First-principles data

Crystal & Space group & Case & Functional & Remark & Result & observed \\
\hline
Co$_7$Pb & I4/mmm & - & PBEsol & - & density 10.93 g/cm³; mean distance to the nearest neighbour 2.444 Å; lattice constant a 3.622 Å; lattice constant c 14.35 Å; mean distance from the Co site to its first shell of neighbours 2.598 Å & - \\
YHOSe & P21/m & (010) surface, 17.8 Å film & r2SCAN & - & surface electron affinity 2.24 eV & - \\
Ba2SrSnSe4 & P2/m & - & r2SCAN+rVV10 & - & band centre from the valence band top (filled shells, Se 4p) -1.71 eV & - \\
Sr$_2$Te$_2$S$_5$ & P-1 & - & r2SCAN+rVV10 & - & elastic constant (C44) 14.5 GPa; elastic constant (C55) 14.9 GPa; elastic constant (C66) 23.1 GPa; elastic constant (C14) 4.3 GPa; elastic constant (C15) 10.7 GPa; elastic constant (C16) -2.6 GPa & - \\
wurtzite BeTe & P63mc & interstitial Te & r2SCAN with HSE06 band edges & - & zero phonon line (hole capture at charge -2) 2.18 eV; relaxation energy (hole capture at charge -2) 0.63 eV; mean phonon energy (hole capture at charge -2) 25 meV; classical barrier to nonradiative capture (hole capture at charge -2) 0.96 eV; emission peak if radiative (hole capture at charge -2) 1.55 eV; emission width at 300 K (hole capture at charge -2) 0.44 eV & - \\
CuAsO$_2$ & C2 & - & r2SCAN & - & electron mass (at 18° from the normal to the ab plane) 0.99 m_e; electron mass (at 18° from a) 2.1 m_e; electron mass (along b) 4.3 m_e & - \\
HfZnBi & I4/mmm & - & PBEsol & - & lowest optical phonon at the zone centre (negative if imaginary) 61.96 cm⁻¹ & - \\
LiV$_3$I$_8$ & R-3m & - & r2SCAN+U+rVV10 & - & nearest neighbours (V–I) 2.82 Å; nearest neighbours (Li–I) 2.90 Å & - \\
TlMoHBr6 & C2 & - & r2SCAN+U+rVV10 & - & hole mass (along a) 2.5 m_e; hole mass (along b) 3.1 m_e; hole mass (normal to the ab plane) 36 m_e & - \\
GdPd$_2$Ge$_2$ & I4/mmm & 155Gd Mössbauer effect & r2SCAN & - & isomer shift against a source in SmPd3 (Gd) 0.61 mm/s; quadrupole coupling (Gd) -0.47 mm/s; field gradient Vzz (Gd) -1.07 ×10²¹ V/m²; field gradient's asymmetry (Gd) 0.04 & - \\
NiPdCuSn & I-4m2 & - & r2SCAN & - & reflectance (450 nm) 53 %; reflectance (550 nm) 54 %; reflectance (633 nm) 56 %; reflectance (650 nm) 56 % & - \\
LiRuSn4 & I4/mcm & - & r2SCAN & - & volume 20.7 Å³/atom & volume 20.43 Å³/atom (diffraction) \\
In2B2PAs3 & Cm & - & HSE06 & - & computed band gap 0.45 eV & - \\
K$_5$Te$_3$ & I4/m & - & r2SCAN+rVV10 & - & highest phonon frequency 182 cm-1; mean phonon frequency 92 cm-1; Debye temperature of the mean phonon frequency 176 K; widest phonon gap 0 cm-1; zero point energy 17.1 meV/atom; isochoric specific heat at 298 K 0.339 J/(g K) & - \\
MgAgBi & P4/nmm & - & PET-OMat-S (machine-learned potential) & - & formation energy -0.11 eV/atom & - \\
AgRhF6 & Fm-3m & - & r2SCAN & - & other spins edge below the valence band top 0.05 eV; other spins edge above the conduction band bottom 1.63 eV & - \\
Cr3Si-type Nb$_3$Pt & - & - & r2SCAN & - & mean Bader charge (Nb) 0.70 e; mean Bader charge (Pt) -2.11 e & - \\
theta-Ni$_2$Si & P6$_3$/mmc & - & r2SCAN & - & lowest optical phonon at the zone centre (negative if imaginary) 120.6 cm⁻¹ & - \\
MgMnCu4Al2 & I41/amd & - & r2SCAN & - & mean Bader charge (Mg) 1.60 e; mean Bader charge (Mn) 0.59 e; mean Bader charge (Cu) -1.13 e; mean Bader charge (Al) 1.17 e & - \\
LiInO$_2$ & R-3m & - & LDA & without LO-TO splitting & highest zone-center phonon frequency 832 cm-1 & - \\
GaZr$_3$N$_2$ & P6$_3$/mmc & - & r2SCAN & - & net magnetic moment 0.00 μB/atom & - \\
Cs4GaI5 & I4 & - & r2SCAN+rVV10 & - & band centre from the valence band top (filled shells, I 5p) -1.13 eV & - \\
Ag$_2$HgGeSe$_4$ & I-42m & - & r2SCAN+rVV10 & - & net magnetic moment 0.00 μB/atom & - \\
Mn$_2$Rh$_3$Zn & Cmmm & - & r2SCAN & metallic, and in good metals electrons carry most of the heat & bulk over shear modulus 2.34; longitudinal sound speed 5.40 km/s; transverse sound speed 2.82 km/s; mean sound speed 3.15 km/s; Debye temperature 392 K; minimum lattice thermal conductivity 1.1 W/(m K) & - \\
TlMg$_2$InCl$_6$ & C2/c & - & r2SCAN+rVV10 & - & energy above hull 110 meV/atom; cohesive energy 3.34 eV/atom; density 3.33 g/cm³; formation energy with spin-orbit coupling -1.667 eV/atom & - \\
TaOI$_2$ & C2/m & V$_\text{Ta}$ & r2SCAN+rVV10 with HSE06 band edges & further charges may be stable & unpaired electrons (charge -1) 0.00; unpaired electrons (charge -2) 1; unpaired electrons (charge -3) 0.00 & - \\
CdAlAsSe & R3m & Fe$_\text{Al}$ & r2SCAN+rVV10 with HSE06 band edges & - & unpaired electrons (charge 0) 5; unpaired electrons (charge -1) 4 & - \\
Y$_3$AlN$_4$ & Cmc2$_1$ & - & r2SCAN & - & net magnetic moment 0.00 μB/atom & - \\
C$_{10}$H$_{12}$ClN$_3$O$_3$S & Cc & - & r2SCAN+rVV10 & - & computed least direct gap 3.96 eV & - \\
FrAs$_2$ & C2/m & - & r2SCAN+rVV10 & - & formation energy -0.45 eV/atom & - \\
CH$_6$CaN$_2$O$_{10}$Re$_2$ & P-1 & - & r2SCAN+rVV10 & - & nearest neighbours (O–H) 0.97 Å; nearest neighbours (N–H) 1.01 Å; nearest neighbours (C–O) 1.27 Å; nearest neighbours (Re–O) 1.72 Å; nearest neighbours (Ca–O) 2.36 Å & - \\
ZrNb3Sn2C2 & P3m1 & - & r2SCAN & - & resistivity times mean free path along worst axis 32.3 ×10⁻¹⁶ Ω m² & - \\